DFT results

We ran r²SCAN on the (010) surface of TiNbSi3Sb in Cmcm (remark: on (010), nearest to Sb) and found that its barrier to splitting gaseous H2 in r2SCAN is 1.12 eV, its transition-state energy for splitting H2 in r2SCAN is 1.12 eV and its energy of H2's fragments side by side in r2SCAN is 0.33 eV.

When trigonal Rh<sub>3</sub>BeZnSi in P3m1 is calculated with r²SCAN, the magnetic moment is 0.00 μB per atom.

When NiSBr in Pmmn is calculated with PBEsol+DMFT at 600 K, paramagnetic, the mass enhancement by DMFT is 1.2, the electronic heat capacity coefficient γ by DMFT, per formula unit is 5.0 mJ/(mol K²), the largest instantaneous local moment along one axis by DMFT is 1.07 μB, the paramagnet's largest lasting local moment along one axis by DMFT is 0.1 μB and the paramagnet's gap by DMFT is 0.0 eV.

When the (110) facet of tetragonal TiNiCu in I4mm (10.8 Å thin film) is calculated with LDA, the density of states within about 0.2 eV of the Fermi level is 0.601 states/eV per atom.

When trigonal WSiC<sub>2</sub> in P3m1 is calculated with r²SCAN, the volume is 11.6 Å³ per atom.

We ran r2SCAN+rVV10 on β-GaSe and found that its density is 5.02 g/cm³, its energy above competing phases is -90 meV/atom and its cohesive energy is 3.54 eV/atom. Measurements on GaSe (P63/mmc) find a density of 5.03 g/cm³ (hexagonal).

When C11b Ti<sub>2</sub>Pd (biaxially strained by +1.5% in the (001) plane) is calculated with PBEsol, the calculated band gap is 0.00 eV.

When tetragonal TaPd in P4/nmm is calculated with r²SCAN, the formation energy is -0.37 eV per atom.

When hexagonal LiIO<sub>3</sub> is calculated with r²SCAN (remark: doubtful: the cell isn't fully relaxed), the volume is 13.2 Å³ per atom. Experimentally, LiIO3 (P63) has a volume of 13.44 Å³/atom (diffraction).

When cubic Ca in Im-3m is calculated with r²SCAN, the density is 1.54 g/cm³ and the energy above competing phases is 16 meV/atom. As measured, it has a density of 1.483 g/cm³ (bcc, 773 K, X-ray).

We ran r2SCAN, from the optical spectrum on Li4Mg2Pt3Ge3 in P3m1 and found that its plasma energy of the free electrons is 6.35 eV.

When trigonal AgScP<sub>2</sub>Se<sub>6</sub> in P-31c is calculated with the Bethe-Salpeter equation (on r2SCAN's bands), the total oscillator strength of the first bright exciton is 0.24 per nm³, the height of the lowest singlet exciton above the lowest triplet is 68.2 meV, the best-polarised oscillator strength of the first bright exciton is 0.4 per nm³, the binding energy of the lowest singlet exciton by the Bethe-Salpeter equation is 0.245 eV, the height of the first bright exciton above the lowest singlet is 118 meV and the separation of the lowest singlet from the first that isn't dark is 32 meV.

We ran PBE on c-HfO<sub>2</sub> and found that its magnetic moment is 0.00 μB per atom.

We ran PET-OMat-S (machine-learned potential) on trigonal HfZr<sub>2</sub>N<sub>3</sub> in P-3m1 and found that its volume is 12.0 Å³ per atom.

We ran r2SCAN+rVV10 on tetragonal Tl<sub>4</sub>BaI<sub>6</sub> in I4/mmm and found that its volume is 39.7 Å³ per atom.

When triclinic BaCaNb<sub>4</sub>O<sub>8</sub> in P-1 (temperature: 300) is calculated with r²SCAN, the lattice thermal conductivity in its best direction at 300 K by the Boltzmann equation in r2SCAN is 19.31 W/(m K), the mean lattice thermal conductivity with one isotope of each element at 300 K by the Boltzmann equation in r2SCAN is 13.90 W/(m K), the share of the heat-carrying phonons' scattering that is by four-phonon collisions at 300 K by the Boltzmann equation in r2SCAN is 3 % and the free path beyond which half of the heat is carried at 300 K by the Boltzmann equation in r2SCAN is 27.3 nm.

We ran r²SCAN on hexagonal La<sub>8</sub>Ni<sub>5</sub>Al<sub>3</sub>I<sub>3</sub> in P-6m2 and found that its volume is 29.7 Å³ per atom.

When AgBi2S3Br in P21/m is calculated with r2SCAN, of the electrons alone, at long wavelengths, the birefringence is 0.696 and the refractive index is 3.160.

When Nd3GaO6 in Cmc21 is calculated with HSE06 (remark: 4f levels left out), the calculated least direct gap is 5.48 eV.

When tetragonal BAl<sub>2</sub>As<sub>3</sub> in I-4m2 is calculated with PBEsol, the volume is 19.7 Å³ per atom.

When tetragonal AlScIn<sub>2</sub>N<sub>4</sub> in I-4m2 is calculated with PBEsol, the formation energy is -0.66 eV per atom.

When Zr3MoAl2N2 in P3m1 is calculated with r²SCAN, the density of states within about 0.2 eV of the Fermi level is 0.368 states/eV per atom.

We ran PBE+D3(BJ) on a sheet of Bi2SeTe2 (two layers, parallel, Te over Te) and found that its binding energy of the two layers is 0.432 J/m².

We ran PBEsol on orthorhombic Mg<sub>4</sub>Al<sub>4</sub>Si<sub>3</sub> in Immm (wavelength: 300, thickness: 10) and found that its least plasma energy over polarisations is 6.66 eV, its reflectance at 300 nm is 84 %, its plasmonic quality −ε1/ε2 at 300 nm is 2.80, its lightness L* is 89, its redness a* is 0.00 and its yellowness b* is -5.